Computed values

wolframite-type InVO4 (P2/c), In on V's site by r2SCAN with HSE06 band edges (remark: further charges may be stable) → emission FWHM at 300 K for electron capture in charge state -1 0.50 eV
rock-salt NaF (Fm-3m) by SCAN+rVV10 → V/N 11.7 Å³ per atom; vs experiment: volume = 12.44 Å³/atom (303 K, diffraction)
Ba₂PN₃ (Cmcm, no. 63) by HSE06 → theoretical lowest direct bandgap 2.68 eV, theoretical electronic band gap Eg with SOC included 2.61 eV
V₂O₃(SeO₃)₂ (P2₁/c, no. 14), molybdenum on the vanadium site (Mo_V), on the 4e position, fractional coordinates 0.04, 0.17, 0.43 by r2SCAN+rVV10 with HSE06 band edges → ZPL (h⁺ capture at q = 0) 2.44 eV, average phonon energy ⟨ħω⟩ for hole trapping at a defect of charge 0 85 meV, luminescence band maximum for radiative capture of a hole by the defect with charge 0 2.01 eV
YWC₂ (Pnma, no. 62), (001) slab by GGA-PBEsol → work function 4.53 eV
NbCoP (Pnma, no. 62), (010) slab, t_film = 5.4 Å by r2SCAN+rVV10 → surface energy σ 2.97 J m⁻²
AmTl9Po6 (I4/m) by r2SCAN+rVV10 → magnetic moment 0.38 μB per atom
ZrNiIn₅ (P4/mmm, no. 123) by r²SCAN → Zr 4d PDOS at EF (states/eV/Zr atom) 0.79, Ni 3d PDOS at EF (states/eV/Ni atom) 0.49, In 5s PDOS at EF (states/eV/In atom) 0.099, In 5p PDOS at EF (states/eV/In atom) 0.23
filled skutterudite CeOs₄P₁₂ by r²SCAN → phonon contribution to the Helmholtz free energy (T = 50 K) 53 meV atom⁻¹, phonon contribution to the Helmholtz free energy (T = 100 K) 52 meV atom⁻¹, phonon contribution to the Helmholtz free energy (T = 200 K) 42 meV atom⁻¹, phonon contribution to the Helmholtz free energy (T = 298 K) 24 meV atom⁻¹, phonon contribution to the Helmholtz free energy (T = 600 K) -71 meV atom⁻¹, phonon contribution to the Helmholtz free energy (T = 1000 K) -254 meV atom⁻¹
NaLiZnP₂O₇ (C222₁, no. 20) by r²SCAN → shortest P–O distance 1.50 angstrom, shortest Li–O distance 1.91 angstrom, shortest Zn–O distance 1.95 angstrom, shortest Na–O distance 2.42 angstrom
SbSeO (C2, no. 5) by HSE06+D3(BJ) → theoretical band gap 1.31 eV
Hf2ZnAl3 (P63/mmc) by r²SCAN → Hf 5d PDOS at EF (states/eV/Hf atom) 1.07, Zn 3d PDOS at EF (states/eV/Zn atom) 0.016, Al 3p PDOS at EF (states/eV/Al atom) 0.10
DyFe₄Si₂ (Pnnm, no. 58) by r²SCAN → Dy 5d PDOS at EF (states/eV/Dy atom) 0.42, Fe 3d PDOS at EF (states/eV/Fe atom) 0.42, Si 3p PDOS at EF (states/eV/Si atom) 0.28
CaMg₅Sn₆ (C2/m, no. 12) by r²SCAN → unscreened Drude ħω_p 5.30 eV, lowest of the three principal unscreened plasma energies 2.14 eV, lowest-energy plasmon 12.67 eV, solar absorptance of an opaque sample 33 %, daylight transmittance of a 10 nm film 16 %, width of the energy range where the principal components of Re ε differ in sign 0.65 eV
YAgAl (P-6m2) by BLYP (remark: doubtful: it includes the strain energy of another functional's geometry) → formation energy -0.48 eV/atom
CaCo₃O(PO₄)₃ (P2₁/m, no. 11) by r2SCAN+U → Co 3d electron count per atom (filled states) 6.8, occupied Co 3d band centre relative to the VBM -4.74 eV, P 3p electron count per atom (filled states) 1.0, occupied P 3p band centre relative to the VBM -5.25 eV, O 2p electron count per atom (filled states) 5.1, occupied O 2p band centre relative to the VBM -3.08 eV
PbBi₂HfO₆ (R3, no. 146) by r²SCAN → frequency of the lowest Γ-point optical mode (negative values denote imaginary frequencies) 68.31 cm-1
Rb₂USi₄O₁₂ (P1̄, no. 2) by r²SCAN → elastic constant C24 -6.0 GPa, elastic constant C25 1.4 GPa, elastic constant C26 -16.2 GPa, elastic constant C34 12.9 GPa, elastic constant C35 15.3 GPa, elastic constant C36 -5.8 GPa
BaS, S migration by the vacancy mechanism, rock-salt, charge +2 by RPA+ on r2SCAN's orbitals (remark: not checked against measurements) → barrier height for a single migration step of 4.54 Å (shortest jump length) 1.65 eV
hexagonal FeSn(0001)/rhombohedral Bi(0001) by r2SCAN+rVV10 → ideal work of separation (W_sep) 1.26 J m⁻², minimum distance across the interface d_min 2.84 angstrom, Φ(film) − Φ(substrate) 0.685 eV
AuHgCd2 (I4/mmm), (211) surface by r²SCAN → work function 4.22 eV
RbSbS₂ (P1̄, no. 2), holes by HSE06 + SOC → thermopower at 600 K for a doping level of 1e+18 cm⁻³ 763 μV K⁻¹, thermopower at 600 K for a doping level of 1e+19 cm⁻³ 564 μV K⁻¹, thermopower at 600 K for a doping level of 1e+20 cm⁻³ 366 μV K⁻¹, thermopower at 600 K for a doping level of 1e+21 cm⁻³ 172 μV K⁻¹
Rb₅Au₃O₂ (Pbam, no. 55) by r2SCAN+rVV10 shifted to the HSE06 gap → theoretical blueshift of the absorption onset from the bandgap 0.15 eV, threshold energy for direct absorption of 10 per micrometer 3.89 eV, direct-transition absorption coefficient α(589 nm) 0.89 per μm, ideal solar cell efficiency for a 0.5 μm thick absorber with direct absorption only 16.2 %
Mg₂Al₃B₁₀ (P6/mmm, no. 191), silver on the magnesium site (AgMg), 25% Ag doping by PBEsol+D3(BJ) → mean density of states in a window of roughly ±0.4 eV centred on EF 0.120 states/eV per atom
Rb2KEuF6 (P21/c) by r²SCAN → valence-band separation Ev1 − Ev2 within the VBM spin channel 0.00 eV, energy spacing ΔE between the α- and β-spin valence-band tops 2.01 eV
CuSiO3 (Pmma) by r2SCAN+rVV10 → magnetic moment 0.00 μB per atom
forsterite (magnesium orthosilicate), Si 2p core level, reference: silicon, in space group 227 by r²SCAN → core-electron binding energy (CEBE) measured from the VB top 99.27 eV, core-level binding energy shift 0.48 eV, core-level binding energy shift due to initial-state effects -1.93 eV, final-state part of the XPS binding energy shift 2.41 eV
TiTe (Pnma), on the lattice of ZrTe by HSE06 → mean density of states in a window of roughly ±0.4 eV centred on EF 0.394 states/eV per atom
CsK₂AgI₄ (Cmcm, no. 63) by r2SCAN+rVV10 → energy above the hull (EAH) 15 meV atom⁻¹, E_coh 2.80 eV/atom, mass per unit volume 3.97 g cm⁻³, E_form (SOC) -1.339 eV/atom
Pb₃(B₃O₇)(NO₃) (Pnma, no. 62) by GGA-PBEsol → formation energy -1.66 eV/atom
Y3FeZn (C2/m) by r²SCAN → d ln M/d ln V 0.45, bulk modulus 51.1 GPa
CsNaPdSb2 (Cmcm) by r2SCAN+rVV10 → Vzz(Cs) -4.51 ×10²¹ V/m², quadrupole asymmetry parameter for cesium 0.56, modulus of the cesium nuclear quadrupole coupling e²Qq/h 0.374 MHz, highest zero-field quadrupole resonance frequency of the Cs nuclei 0.078 MHz, Vzz(Na) 0.63 ×10²¹ V/m², quadrupole asymmetry parameter for sodium 0.16